{"compound": "interface between NiAl(110) and ZrO₂(111) (baddeleyite type)", "method": "r²SCAN+rVV10 with HSE06 band edges", "electron Schottky barrier [eV]": 1.22}
{"compound": "1T-ZrSe2", "space_group": "P-3m1", "system": "Zr vacancy", "method": "r²SCAN+rVV10 with HSE06 band edges", "(0/2+) CTL above the VBM [eV]": 0.01, "(0/2+) CTL below the CBM [eV]": 0.95, "(2-/0) CTL above the VBM [eV]": 0.65, "(2-/0) CTL below the CBM [eV]": 0.32}
{"compound": "(101̄0) AgCuNiSn surface", "space_group": "R3̄m", "system": "slab thickness = 5.0 Å", "method": "HISS", "work function [eV]": 4.47}
{"compound": "Cu₄Mg₈Y", "space_group": "I4/mmm", "method": "r²SCAN", "lightness in the CIE L*a*b* color space": 84, "redness (a*)": -1, "b* (CIELAB color)": 1, "metric chroma C*ab": 1}
{"compound": "IGZO", "space_group": "P2/m", "system": "Si(Ga)–Fᵢ complex, ordered alloy structure", "method": "HSE", "remark": "Si_Ga–F_i(+2) can rearrange into a lower defect; Si_Ga–F_i can rearrange into a lower defect; the host may rearrange around Si_Ga–F_i(+2); shallow levels aren't counted", "most positive stable charge state [e]": 2}
{"compound": "(010) Cr₃Fe₃Li₄Nb₂O₁₆ surface", "space_group": "Cm", "method": "r²SCAN+U", "specific surface energy [J m⁻²]": 1.19}
{"compound": "AlFeY", "space_group": "Pnma", "method": "r²SCAN", "bulk modulus B0 [GPa]": 77}
{"compound": "WFe4Ni", "space_group": "F-43m", "method": "r²SCAN", "tungsten electric field gradient (Vzz) [×10²¹ V/m²]": 0.00, "iron electric field gradient (Vzz) [×10²¹ V/m²]": -6.58, "asymmetry parameter η of the Fe EFG tensor": 0.00, "nickel electric field gradient (Vzz) [×10²¹ V/m²]": 0.00}
{"compound": "AtFRb", "space_group": "I4/mmm", "method": "r²SCAN+rVV10 shifted to the HSE06 gap", "ordinary-ray index of refraction at a wavelength of 589 nm": 1.83, "refractive index nc at 589 nm": 2.47}
{"compound": "C12H12F12", "space_group": "P-1", "method": "r²SCAN+rVV10", "DOS effective mass md* of the conduction band [m0]": 2.5, "effective density of states for electrons at T = 300 K [per cm³]": 9.7e+19, "energy separation between the two lowest conduction bands [eV]": 0.58, "hole mass [m0]": 11, "hole density-of-states effective mass [m0]": 13, "effective density of states in the valence band at 300 K [per cm³]": 1.1e+21}
{"compound": "TiSe2", "space_group": "P63mc", "system": "at 3 GPa", "method": "GFN1-xTB (tight binding)", "remark": "doubtful: it relaxed to a cell whose proportions differ from the given one's by over 8%", "volume per atom [Å³/atom]": 18.8, "experiment": "TiSe2 (P-3m1) at ambient pressure: volume = 21.80 Å³/atom (diffraction)"}
{"compound": "Ag3Hg2In3Te8", "space_group": "P-4", "system": "holes", "method": "r²SCAN + SOC", "remark": "The undoped crystal's own electrons and holes change the coefficient by 10 μV/K or more up to 10¹⁸ per cm³ at 300 K, up to 10¹⁹ at 600 K and up to 10¹⁹ at 900 K, and the second set's often at heavier doping and lower temperature too. Those values, of which some even have their sign reversed, hang on the gap, and on giving electrons and holes the same relaxation time. r2SCAN usually makes a gap too narrow. HSE06 gives these bands a gap of 0.48 eV", "thermopower S with 1e+18 carriers/cm³ at 300 K [μV K⁻¹]": 272, "thermopower S with 1e+19 carriers/cm³ at 300 K [μV K⁻¹]": 243, "thermopower S with 1e+20 carriers/cm³ at 300 K [μV K⁻¹]": 97, "thermopower S with 1e+21 carriers/cm³ at 300 K [μV K⁻¹]": 31}
{"compound": "ZrRhCuGa", "space_group": "F-43m", "method": "r²SCAN", "lightness in the CIE L*a*b* color space": 71, "redness (a*)": -4, "b* (CIELAB color)": -12, "metric chroma C*ab": 12}
{"compound": "GaIrSnSr", "space_group": "R3m", "method": "r²SCAN", "ρλ figure of merit along the worst transport axis [×10⁻¹⁶ Ω m²]": 19.5}
{"compound": "(100) In₃La₄Zn surface", "space_group": "P4/mmm", "system": "terminated by ZnIn₃ over 4 La and, on the other side, terminated by 4 La over ZnIn₃", "method": "r²SCAN", "mean specific surface energy [J m⁻²]": 1.11, "isotropic part of the mean tensile surface stress [N/m]": 0.7}
{"compound": "Pd₆SbSc", "space_group": "P4/mmm", "system": "+2.4% equibiaxial strain in (100)", "method": "SevenNet-l3i5 (machine-learned potential)", "E(ε) − E(0) [meV atom⁻¹]": 13.69, "average in-plane stress (tensile positive) [GPa]": 5.424}
{"compound": "AlPt₄Sc₂Si₃", "space_group": "P4̄m2", "system": "Scᵢ⁰ defect, 40-atom supercell, referenced to the pure elements", "method": "r²SCAN", "energy of formation [eV]": 2.47}
{"compound": "AgF₄Pd", "space_group": "P2₁/c", "method": "r²SCAN", "b-axis electron effective mass [m0]": 1.9, "effective electron mass at 3° to the [101̄] direction [m0]": 2.1, "effective electron mass at 4° to the [101] direction [m0]": 3.3}
{"compound": "KCu4Sb2", "space_group": "R-3m", "method": "r²SCAN+rVV10", "computed VBM–CBM gap [eV]": 0.00}
{"compound": "LiSn₄Te₇", "space_group": "P3̄m1", "method": "r²SCAN+rVV10", "volume per atom [Å³/atom]": 30.3}
{"compound": "Hf₃N₈ScZr₄", "space_group": "R3̄m", "method": "r²SCAN", "absorption cross section per unit volume of a small sphere in water from 400 to 700 nm [μm²/μm³]": 65, "absorption cross section per unit volume of a small sphere in water from 700 to 1350 nm [μm²/μm³]": 0.98}
{"compound": "Cl₂Li₅N", "space_group": "R3̄m", "system": "temp. 300 K", "method": "r²SCAN", "upper cut-off frequency enclosing 50% of the integrated spectral thermal conductivity κ(ω) for 100 nm grains [cm⁻¹]": 114, "upper cut-off frequency enclosing 90% of the integrated spectral thermal conductivity κ(ω) for 100 nm grains [cm⁻¹]": 276}
{"compound": "La3ZnGaSe7", "space_group": "P63", "method": "r²SCAN+rVV10", "Zn quadrupolar coupling constant CQ (absolute value) [MHz]": 43.7, "highest NQR transition frequency for Zn [MHz]": 13.1, "gallium electric field gradient (Vzz) [×10²¹ V/m²]": -0.165, "asymmetry parameter η of the Ga EFG tensor": 0.00, "Ga quadrupolar coupling constant CQ (absolute value) [MHz]": 0.681, "highest NQR transition frequency for Ga [MHz]": 0.341}
{"compound": "Fe₂Ni₅Pt₄", "space_group": "C2/m", "method": "r²SCAN", "heat of formation [eV atom⁻¹]": -0.17}